DFT results

BEEF-vdW run on AlCoRuTi (No. 47) (remark: doubtful: it includes the strain energy of another functional's geometry) finished: enthalpy of formation = -0.67 eV atom⁻¹
DFT (r2SCAN) run on B2N4Sr3 (No. 221) finished: stiffness matrix element C11 = 166 GPa, stiffness matrix element C12 = 32.7 GPa, stiffness matrix element C44 = 25.0 GPa
DFT (r2SCAN) run on alpha-O4SZn finished: distance between the nearest sulfur and oxygen atoms = 1.47 Å, distance between the nearest zinc and oxygen atoms = 1.97 Å
DFT (r2SCAN) run on Bi2CdO6Rh (No. 146) finished: worst-axis resistivity scaling figure of merit ρ0 × λ = 280 ×10⁻¹⁶ Ω m², spin polarisation of the current = -91 %
DFT (r2SCAN) run on Mg14TiY (No. 6) finished: incompressibility = 41 GPa
hybrid DFT (HSE06) run on FFeO4S (No. 15) (remark: not the ground state) finished: computed maximum bandgap in the neighbourhood of the Fermi energy = 3.339 eV, computed gap between the highest occupied and lowest unoccupied levels = 3.339 eV, largest local magnetic moment (spin contribution) = 4.256 μ_B [observed: ordered moment 4.32 μB (for Fe, at 2 K, by neutron diffraction)]
DFT (r2SCAN) run on IrS5Y7 (No. 36) finished: distance between the nearest yttrium and sulfur atoms = 2.71 Å, distance between the nearest yttrium and iridium atoms = 2.78 Å
DFT (r2SCAN) run on ordered ZnSn0.75Ge0.25N2 (No. 1), at p = 10 GPa finished: lowest optical phonon frequency at Γ (imaginary shown as negative) = 100.5 1/cm
DFT (r2SCAN) run on CrFe4Rh5 (P4/mmm) finished: worst-axis resistivity scaling figure of merit ρ0 × λ = 27.8 ×10⁻¹⁶ Ω m², spin polarisation of the current = 41 %
DFT-LDA run on Au3Ca2Sr (No. 123), (101)-oriented surface, 13.8 Å thick layer finished: computed band gap = 0.00 eV
DFT (r2SCAN) run on GeNi5Sn (No. 123) finished: Im ε_inter at ħω = 3 eV = 10, Im ε_inter at ħω = 5 eV = 7.1
DFT (r2SCAN) run on H3O19SV3Zn7 (No. 186) finished: H quadrupolar coupling constant CQ (absolute value) = 0.283 MHz, highest H NQR frequency = 0.212 MHz, electric field gradient Vzz at S = -3.31 ×10²¹ V/m², EFG asymmetry (S) = 0.00, S quadrupolar coupling constant CQ (absolute value) = 5.56 MHz, highest S NQR frequency = 2.78 MHz